DFT results

[r2SCAN] Mn₃Ir₄ [I4/mmm]: highest magnetic moment on any atom = 3.44 μ_B, net magnetization = 0.00 T, magnitude of the spin polarisation P at the Fermi energy = 0.0 %, energy of the lowest non-ferromagnetic order relative to the ferromagnetic state = -335 meV per magnetic atom
[HSE06] LiSi2N3 [Cmc21]: magnetic moment = 0.00 μ_B/atom
[PBEsol] 3C-SiC [F-43m], +1% biaxial strain in (001), no Poisson relaxation: ε(0) = 10.5; vs observed: unstrained SiC (3C, F-43m): static permittivity 10
[r2SCAN] MgPtAl [F-43m]: crystal density = 7.39 g cm⁻³, cohesive energy of the solid = 4.44 eV/atom, density of states at the Fermi energy = 0.428 per eV per atom
[PBEsol] HfPtSi [F-43m], +1.5% biaxial strain in the (111) plane, other dimensions held: E_strained − E_unstrained = 9.189 meV atom⁻¹, mean biaxial stress (tension positive) = 5.659 GPa
[r2SCAN] Li₂CN₂ [I4/mmm]: crystal density = 1.53 g cm⁻³, formation energy with respect to competing phases = -367 meV atom⁻¹, cohesive energy of the solid = 4.83 eV/atom; vs observed: density 1.51 g/cm³ (tetragonal)
[r²SCAN+rVV10] Li3B2 [R-3m]: magnetic moment = 0.00 μ_B/atom
[PBEsol] delta′-NbN [P63/mmc], +1.2% biaxial strain in the (0001) plane: density of states within about 0.2 eV of the Fermi energy = 0.218 states/eV per atom, average band velocity magnitude at E_F = 4.815 10⁵ m/s, isotropically averaged Drude plasma energy = 3.624 eV, in-plane Drude plasma frequency = 3.375 eV, bare c-axis plasma frequency ω_p,c = 4.076 eV, ρ × λ (directional average) = 19.32 10⁻¹⁶ Ω m²; vs observed: NbN (Fm-3m): plasma energy 8.89 eV (film, Drude-Lorentz fit to a published dielectric function), plasma energy 9.15 eV (film, Drude-Lorentz fit to a published dielectric function)
[r2SCAN] antifluorite Na₂Te: electron effective mass = 0.24 m_e
[MACE-MPA-0+D3(BJ) (machine-learned potential)] Sn₃S₂Se₄ [C2/m], ultrathin sheet, number of layers: 2: cleavage energy = 0.39 J/m^2
[Stillinger-Weber (force field)] wurtzite CdS [P63mc] (remark: without LO-TO splitting): highest Γ-point phonon frequency = 383 1/cm; vs observed: CdS (F-43m): highest zone-centre phonon 246 cm⁻¹ (film, 4.1 nm, 100 K, in situ resonant Raman)
[PBEsol] K₂Te [Fm-3m], +2% biaxial strain in (001), no Poisson relaxation: average nearest-neighbor distance = 3.545 Å, shortest Te nearest-neighbour distance = 3.545 Å, longest Te bond length in the first coordination shell = 3.545 Å
[r²SCAN+rVV10] Sr2MgH6 [P-3m1]: electron effective mass for density of states calculations = 1.48 m_e, minimum directional electron effective mass = 0.39 m_e, maximum directional electron effective mass = 0.54 m_e, energy separation to the next conduction band at the CBM = 1.20 eV, m*_DOS,h = 2.09 m_e, smallest principal effective mass of holes = 0.32 m_e
[PET-OMAD-S (machine-learned potential)] Na [Im-3m]: volume per atom = 36.2 Å3/atom; vs observed: volume 39.49 Å³/atom (293 K, diffraction)
[PBE] ScNiGe [I4/mmm]: magnetic moment = 0.00 μ_B/atom
[a test of r²SCAN+U's magnetic order (no splitting calculated)] Li₃CoMnO₅ [C2/m]: average altermagnetic spin splitting (HSE06) = 0.000 eV
[PBE] Tl7Ga2Cl11 [P1]: magnetic moment = 0.00 μ_B/atom
[r2SCAN] Cu₂CoMnS₄ [I-42m]: crystal density = 4.06 g cm⁻³, formation energy with respect to competing phases = 137 meV atom⁻¹, cohesive energy of the solid = 3.90 eV/atom, density of states at the Fermi energy = 0.38 per eV per atom
[r²SCAN+rVV10] TlAu₄I₅ [Cmm2]: crystal density = 8.16 g cm⁻³, formation energy with respect to competing phases = 33 meV atom⁻¹, cohesive energy of the solid = 2.63 eV/atom
[PBE+D3(BJ)] In₂SeS [P3m1]: electron effective mass = 0.10 m_e
[r2SCAN] Np₃Rh₄Ge₄ [Immm]: highest magnetic moment on any atom = 3.62 μ_B, net magnetization = 0.00 T, magnitude of the spin polarisation P at the Fermi energy = 0.0 %, energy of the lowest non-ferromagnetic order relative to the ferromagnetic state = -101 meV per magnetic atom
[revPBE] CaCd₂P₂ [P-3m1]: electron effective mass = 0.13 m_e
[PBEsol] PbSc₂SnO₆ [R32]: calculated E_g = 0.98 eV
[r²SCAN] 900 °C-grown Ge_(1−x)Si_x:Ga (x = 15%, Ga concentration 10^19.85 cm⁻³): decimal logarithm of the hole number density per cubic centimetre = 19.85, E_A − E_V = 0.0132 eV, supersaturation of the dopant = -0.665 eV
[r2SCAN] K₄Pt₃O₈ [R-3m]: crystal density = 7.02 g cm⁻³, cohesive energy of the solid = 3.87 eV/atom
[r²SCAN+rVV10] TiMn₄Cu₂Sn [I4/mmm]: crystal density = 7.21 g cm⁻³, cohesive energy of the solid = 3.84 eV/atom, density of states at the Fermi energy = 0.577 per eV per atom
[PBEsol] Na₄Br₃Cl [Pm-3m]: directionally averaged hole effective mass (harmonic mean) = 1.014 m_e
[r2SCAN] YZnPO [R-3m]: electron effective mass = 0.87 m_e
[PET-OMat-S+D3(BJ) (machine-learned potential)] GeP [C2/m], ultrathin sheet, number of layers: 3: cleavage energy = 0.45 J/m^2
[PET-MAD-S 1.6 (machine-learned potential)] WMoC [I-4m2]: softest optical mode frequency at q = 0 (negative if unstable) = 109.7 1/cm
[r2SCAN] ScB12 [Fm-3m]: crystal density = 2.86 g cm⁻³, formation energy with respect to competing phases = -18 meV atom⁻¹, cohesive energy of the solid = 6.25 eV/atom, density of states at the Fermi energy = 0.08 per eV per atom; vs observed: density 2.836 g/cm³ (cubic, X-ray density)
[r2SCAN] Mo2SiP [P-6m2]: calculated E_g = 0.00 eV